r²SCAN gives CdInGaSe$_4$ (I$\bar{4}$) a density ρ of 5.29 g/cm^3 and a cohesive energy E$_c$ of 3.09 eV per atom.

PBE gives HfMoN$_2$ (P$\bar{6}$m2) a volume of 10.9 A^3/atom.

r²SCAN gives TiMnB4 (P6/mmm) a density ρ of 4.96 g/cm^3, an energy relative to competing phases of 2 meV/atom, a cohesive energy E$_c$ of 6.17 eV per atom and a DOS at the Fermi level of 0.13 per eV per atom.

HSE06 predicts that WOCl3 (Imm2) has a calculated minimum vertical gap between the valence and conduction bands of 1.39 eV.

r²SCAN predicts that ordered Mg$_{0.5}$Cd$_{0.5}$S$_2$C$_2$N$_2$ (P2$_1$) has a calculated E$_g$ of 4.51 eV.

r²SCAN gives CeY$_3$S$_6$ (P2$_1$/m) (remark: the magnetic order is undecided) a total magnetic moment per atom of 0.10 Bohr magnetons per atom.

r2SCANh gives Na$_2$FeO$_4$ (Cmcm) a highest magnetic moment on any atom of 1.35 Bohr magnetons, a magnetisation μ$_{0M}$ of 0.00 T and an energy change from FM to the most stable non-FM ordering of -4 meV per magnetic atom.

r2SCAN+rVV10 gives HoOCl (P4/nmm) a density ρ of 7.38 g/cm^3 and an energy relative to competing phases of -115 meV/atom.

r²SCAN predicts that Tl$_4$MnS$_3$ (P3m1) has a density ρ of 6.79 g/cm^3, an energy relative to competing phases of 30 meV/atom and a cohesive energy E$_c$ of 3.13 eV per atom.

r2SCAN+U predicts that MnFeF$_5$ (C222$_1$) has a volume of 12.4 A^3/atom.

LDA predicts that rock-salt CaO (at 4 GPa) has an elastic tensor component C$_{44}$ of 81.35 GPa, a Poisson's ratio ν$_H$ in the Hill approximation of 0.236, an isotropic aggregate V$_P$ of 8.622 km/s, a v$_t$ (polycrystal) of 5.065 km/s and a Debye characteristic temperature from elastic data of 716.8 K. Experimentally, CaO (cubic, Fm-3m) at ambient pressure has a C44 of 80.6 GPa. Experimentally, CaO (lime, Fm-3m) at ambient pressure has a transverse speed of sound of 4.812 km/s (polycrystal, 298 K, 98% dense, ultrasonic interferometry). Experimentally, CaO (rock salt, Fm-3m) at ambient pressure has a Poisson's ratio of 0.212 (298 K, Hill average of single-crystal constants, ultrasonic pulse), a longitudinal speed of sound of 8.211 km/s (single crystal, 298 K, Hill average from single-crystal constants, ultrasonic pulse) and a Debye temperature of 673 K (298 K, from elastic constants, Hill average, pulse ultrasonics).

r2SCAN+U predicts that CoPtO2 (R-3m) has a density ρ of 11.57 g/cm^3, an energy relative to competing phases of -46 meV/atom and a DOS at the Fermi level of 0.09 per eV per atom.

PBEsol predicts that Ta$_2$VN$_3$ (P$\bar{6}$) has a bulk elastic modulus of 306 GPa.

MACE-MPA-0+D3(BJ) (machine-learned potential) gives a sheet of LaOBiS2 (P4/nmm) (2 layers) an energy of cleavage of 0.80 J/m2.

r²SCAN gives Li$_4$Cr$_5$O$_{11}$ (C2/m) a calculated E$_g$ of 0.00 eV.

r²SCAN gives ordered CuGa$_{0.5}$Al$_{0.5}$Te$_2$ (I$\bar{4}$2m) a total magnetic moment per atom of 0.00 Bohr magnetons per atom.

r2SCAN with independent particles and HSE06's gap, where absorption reaches 1 per μm gives Cs$_3$AsO$_4$ (I$\bar{4}$2m) (gap: HSE06, wavelength: 589, thickness: 500) (remark: by direct transitions alone, 0.95 eV above the indirect gap) a photon energy at α = 1 × 10⁴ cm⁻¹ of 5.74 eV.

LDA predicts that ScInGaN$_3$ (P3m1) has an electron effective mass m* of 0.34 mₑ.

PBEsol gives TaHfN (P4/nmm) an elastic tensor component C$_{33}$ of 297.4 GPa, an elastic tensor component C$_{44}$ of 55.61 GPa, a free-carrier plasma energy averaged over all directions of 5.358 eV, a basal-plane Drude plasma energy ħω_p of 6.282 eV, an unscreened plasma frequency along c of 2.683 eV and a direction-averaged ρλ of 11.70 10⁻¹⁶ Ω m².

r2SCAN+rVV10 gives PbTh$_3$Si$_4$O$_{16}$ (C222) a density ρ of 6.78 g/cm^3 and a cohesive energy E$_c$ of 6.84 eV per atom.

PBEsol gives WSi (P$\bar{6}$m2) a density ρ of 11.99 g/cm^3, a nearest-neighbor distance averaged over all atoms of 2.510 Å, a lattice parameter a of 3.109 Å, a unit-cell edge length c of 3.508 Å and an average distance from the Si site to its 6 nearest neighbors of 2.510 Å.

PET-OMat-S (machine-learned potential) gives hcp Ag (at 3 GPa) (remark: without LO-TO splitting) a maximum zone-center phonon frequency (no LO-TO splitting) of 173 cm⁻¹.

r2SCAN+U gives BiNiReO$_6$ (P$\bar{1}$) a formation energy from the elements of -1.57 eV per atom.

r²SCAN gives Cs$_2$K$_4$Fe$_2$O$_5$ (C2/m) a density ρ of 3.72 g/cm^3, an energy relative to competing phases of -9 meV/atom and a cohesive energy E$_c$ of 3.64 eV per atom.

r²SCAN predicts that NpNiB4 (P4/mmm) has a density ρ of 9.42 g/cm^3, an energy relative to competing phases of -28 meV/atom, a cohesive energy E$_c$ of 6.19 eV per atom and a DOS at the Fermi level of 0.34 per eV per atom.

HSE06 gives T2-MgAl$_2$C$_2$ (-0.8% biaxial strain in the (11-20) plane) a calculated E$_g$^dir of 3.923 eV.

r2SCAN+rVV10 gives Tl$_2$FeSe$_2$ (C2/m) a volume of 26.7 A^3/atom.

PBE predicts that LuBO$_3$ (Pnma) has a density ρ of 7.34 g/cm^3, an energy relative to competing phases of 94 meV/atom and a cohesive energy E$_c$ of 6.92 eV per atom. Experimentally, LuBO3 (phase not stated) has a density of 6.9 g/cm³.

HSE06 gives BaGeF$_6$ (R$\bar{3}$) a calculated minimum vertical gap between the valence and conduction bands of 8.85 eV, a density ρ of 3.71 g/cm^3 and an energy relative to competing phases of 26 meV/atom. Experiment gives BaGeF6 (R-3m) a density of 4.56 g/cm³.

HSE06 gives Tl$_2$Mn$_2$ThSe$_5$ (C2/m) a calculated E$_g$ of 2.18 eV.

r2SCAN+rVV10 predicts that ordered Cs$_2$TeSe$_{1.5}$S$_{0.5}$ (P2$_1$/m) has a total magnetic moment per atom of 0.00 Bohr magnetons per atom.

r²SCAN gives B2 ZrRu a formation energy from the elements of -0.72 eV per atom. In the lab, ZrRu (Pm-3m) shows a formation enthalpy of -137 kJ/mol (calorimetry).